Calculated properties

Sb₂Se₂Te, freestanding sheet / PBE+D3(BJ) / calculated Eg^dir: 1.143 eV
Al2PSb (P-4m2), +2% uniaxial strain along [100] / PBEsol / calculated Eg^dir: 0.436 eV
wurtzite boron nitride, at a pressure of 9 GPa / r²SCAN+D3(BJ) / calculated Eg^dir: 9.148 eV [experiment: BN (hexagonal (layered), P63/mmc): smallest direct gap = 6.42 eV (film, 300 K, photocurrent excitation spectroscopy)]
stishovite (silica) (No. 136), at a pressure of 16 GPa / GW (G0W0@PBE) / calculated Eg^dir: 8.854 eV [experiment: SiO2 (P42/mnm) at ambient pressure: optical gap = 8.75 eV (single crystal, 290 K, optical absorption threshold)]
sphalerite zinc selenide, -2.4% [001] uniaxial strain, lateral dimensions fixed / r²SCAN / calculated Eg^dir: 2.002 eV [experiment: unstrained ZnSe (sphalerite, F-43m): band gap = 2.58 eV (at Γ)]
NaPF₄ (No. 63) / HSE06@PBE / calculated Eg^dir: 5.221 eV
cubic dicalcium silicide / WC / calculated Eg^dir: 0.476 eV [experiment: Ca2Si (Pnma): band gap = 0.9 eV (298 K, from conductivity slope or optical absorption edge, not stated which)]
HfSiC2 (P3m1) / MS2 / calculated Eg^dir: 1.501 eV
yttrium platinum antimonide (No. 216) / r²SCAN+SOC / calculated Eg^dir: 0.271 eV [experiment: band gap = 0.16 eV (high-temperature resistivity)]
half-Heusler TiNiSi, [001] axis strained uniaxially by +2.4% / PBEsol / calculated Eg^dir: 1.147 eV
wurtzite indium nitride, at a pressure of 4.5 GPa / HSEsol / calculated Eg^dir: 0.804 eV [experiment: InN (wurtzite, P63mc) at ambient pressure: band gap = 0.69 eV (0 K)]
calcium orthostannate (No. 55) / SCAN / calculated Eg^dir: 3.389 eV [experiment: band gap = 5.05 eV]